First-principles data

r2SCAN with HSE06 band edges run on WO3 in P21/c, interstitial Al, in the growth that favours it most (remark: further charges may be stable) finished: ΔE_f(q = +3) with the Fermi energy at the VBM = -6.74 eV, ΔE_f(q = +2) with the Fermi energy at the VBM = -3.80 eV, ΔE_f(q = +1) with the Fermi energy at the VBM = -0.77 eV, ΔE_f(q = 0) with the Fermi energy at the VBM = 2.30 eV
r2SCAN+rVV10 run on Im-3m Li(111) on P63/mmc Ti3Al(0001) finished: interface separation energy = 1.99 J/m2, shortest interatomic distance across the interface = 2.78 angstrom, junction contact potential = -1.43 eV
r2SCAN+U run on sodium chromium oxide Na3CrO4 in P21, monoclinic finished: b-axis hole effective mass = 4.8 mₑ, hole mass along an axis tilted 4° from [101] = 11 mₑ
HSE06 with spin–orbit coupling run on Li2O in P42/mnm, electrons finished: maximum power factor divided by relaxation time at 300 K = 6.7 ×10¹⁰ W/(m K² s), maximum power factor divided by relaxation time at 600 K = 19 ×10¹⁰ W/(m K² s), maximum power factor divided by relaxation time at 900 K = 34 ×10¹⁰ W/(m K² s)
r2SCAN meta-GGA run on Ba5C2F2 in Cm, monoclinic finished: cell volume per atom = 34.5 Å^3/atom
r2SCAN+U run on yttrium manganese tin oxide Y2MnSnO6 in R3, rhombohedral finished: linear pressure coefficient of E_g = -11.5 meV/GPa, calculated slope of E_g versus the natural logarithm of volume = 1.51 eV, calculated hydrostatic deformation potential of the lowest direct gap (dE/d ln V) = 1.51 eV, volume scaling exponent of the magnetic moment = 0.04, inverse volume compressibility = 131 GPa
DFT-LDA run on lithium copper silicide LiCu2Si in Fm-3m, cubic, compare: mixture finished: LDA equilibrium volume = 11.04 Å^3/atom, E_f (LDA) = -0.275 eV atom⁻¹; vs experiment: volume = 12.04 Å³/atom (diffraction)
r2SCAN+rVV10 run on platinum tin sulfide Pt2SnS6 in C2/m, monoclinic, at 300 K finished: κ_lat = 34 W m-1 K-1, isotope-pure lattice thermal conductivity (LTC) = 35 W m-1 K-1, lattice contribution to the thermal conductivity with 100 nm grains = 14 W m-1 K-1, lattice thermal diffusivity = 19 mm²/s, C_V = 1.77 MJ/(m³ K), heat-capacity-weighted phonon–phonon linewidth in per cent of frequency = 0.53
DFT (PBEsol) run on barium hafnium manganese oxide Ba3HfMn2O9 in P3m1, trigonal finished: formation energy per atom = -2.73 eV atom⁻¹
r2SCAN meta-GGA run on cesium sodium barium fluoride Cs2Na2BaF7 in C2/m, monoclinic finished: magnetisation μ_0M = 0.053 T, spin polarization ratio at the Fermi level = -68 %
r2SCAN-L run on RbNaCu2H4 in F-43m finished: calculated smallest direct gap = 2.363 eV
HSE06 hybrid DFT run on lithium praseodymium germanide LiPr4Ge4 in Pnma, orthorhombic (remark: 4f levels left out) finished: calculated band-gap energy = 0.00 eV
r2SCAN+U run on FrCr(SeO4)2 in R-3 finished: effective mass of conduction electrons within the a–b plane = 8.3 mₑ, m_e* along c = 38 mₑ
DFT (PBEsol) run on Mo2NiPt in Pmm2, 3 + 3 superlattice finished: DOS within ~0.4 eV of E_F = 0.759 states/eV per atom
rVV10 run on ScSb3Se6 in R3m, rhombohedral finished: calculated band-gap energy = 0.34 eV
r2SCAN meta-GGA run on Ba2Cu(OH)6 in P21/c, monoclinic finished: percent a-axis strain at 1% volumetric strain = 0.43, percent change in lattice parameter b per 1% change in volume = 0.25, percent expansion of the c axis for 1% volume expansion = 0.28